Computed values

According to PET-MAD-S 1.6 (machine-learned potential), hexagonal LuZn2 (space group P6/mmm) has a volume of 18.6 Å3/atom.

At the DFT-r2SCAN level, tetragonal BiCe2NO (space group I-4m2) shows a volume of 21.3 Å3/atom.

At the DFT-r2SCAN level, trigonal MgP2Zn2 (space group P-3m1) shows a volume of 17.2 Å3/atom.

At the rev-vdW-DF2 level, tetragonal erbium orthovanadate (space group I41/amd) shows a volume of 13.1 Å3/atom. In the lab, ErVO4 (I41/amd) shows a volume of 13.17 Å³/atom (diffraction).

At the DFT-PBEsol level, orthorhombic Al4AsInSb4 (space group Imm2) shows a volume of 29.0 Å3/atom.

According to DFT-r2SCAN, monoclinic CdSSeZn (space group Cm) (-0.5% biaxial strain in the (001) plane) has a volume of 23.9 Å3/atom.

According to DFT-r2SCAN, cubic CaCr4MnSe8 (space group F-43m) (-0.5% uniaxial strain along [111]) has a volume of 23.0 Å3/atom.

At the DFT-r2SCAN level, monoclinic cupric fluoride (space group P21/c) shows a volume of 11.5 Å3/atom. Measurements on it find a volume of 11.57 Å³/atom (diffraction).

According to HSEsol, Heusler AlPd2Zr has a volume of 16.1 Å3/atom.

At the DFT-r2SCAN level, tetragonal Ba4Hf3O10 (space group I4/mmm) shows a volume of 15.5 Å3/atom.

At the DFT-r2SCAN level, hexagonal Al3NiY3Zn2 (space group P-62m) shows a volume of 19.5 Å3/atom.

At the PET-MAD-S 1.6 (machine-learned potential) level, CaLa2Zn3 (space group P4/mmm) shows a volume of 25.8 Å3/atom.

At the DFT-PBEsol level, tetragonal Ge3VW4 (space group I4/mcm) (-1.5% biaxial strain in the (001) plane) shows a volume of 14.3 Å3/atom.

According to N12, rhombohedral Ag3Br8Cu (space group R-3m) has a volume of 25.2 Å3/atom.

At the DFT-PBEsol level, orthorhombic C2HfN5Nb6 (space group Imm2) (at 8 GPa) shows a volume of 10.6 Å3/atom.

According to DFT-PBEsol, hexagonal MoNbNi6 (space group P-6m2) (1 + 1 superlattice) has a volume of 11.7 Å3/atom.

According to r2SCAN+U, trigonal CdF9K3Mn2 (space group P-3m1) has a volume of 15.4 Å3/atom.

At the DFT-r2SCAN level, tetragonal Os3RuTi4 (space group P4/mmm) shows a volume of 14.6 Å3/atom.

According to TPSSh, tetragonal BaSrTe2 (space group P4/mmm) has a volume of 41.0 Å3/atom.

According to DFT-r2SCAN, Ba5B4O10F2 (space group C2/c) has a volume of 15.1 Å3/atom. Measurements on Ba5B4O10F2 (C2/c) find a volume of 15.02 Å³/atom (diffraction).

According to r2SCAN+U+rVV10, monoclinic Cl6Fe2Ni (space group C2/c) has a volume of 22.3 Å3/atom.

At the DFT-r2SCAN level, Fe3PdN (space group Pm-3m) shows a volume of 11.4 Å3/atom.

According to vdW-DF3-opt2, orthorhombic Ca2KO5Ta (space group Immm) has a volume of 14.4 Å3/atom.

At the DFT-r2SCAN level, trigonal AlBiGaLiMgPb (space group P3) shows a volume of 24.5 Å3/atom.

According to DFT-r2SCAN, cubic PPdY (space group F-43m) has a volume of 20.2 Å3/atom.

According to r2SCAN+rVV10, triclinic PdC10N2H8I2Cl2 (space group P-1) has a volume of 13.5 Å3/atom. As measured, it has a volume of 13.85 Å³/atom (150 K, diffraction).

At the DFT (LDA) level, tetragonal Hg3Pb2Te5 (space group I-4m2) shows a volume of 38.0 Å3/atom.

At the SCAN+rVV10 level, tetragonal Ru5Si4Ta (space group P4/mmm) (at 8 GPa) shows a volume of 12.4 Å3/atom.

At the DFT-r2SCAN level, orthorhombic F11Pa2Sr (space group Ibam) shows a volume of 18.5 Å3/atom.

According to DFT-PBEsol, tetragonal Al3CuIrNi (space group P4mm) has a volume of 12.7 Å3/atom.

At the DFT-r2SCAN level, tetragonal EuGd2Se4 (space group I-42d) shows a volume of 24.9 Å3/atom.

At the WC level, orthorhombic AlH2K (space group Cmcm) shows a volume of 18.8 Å3/atom.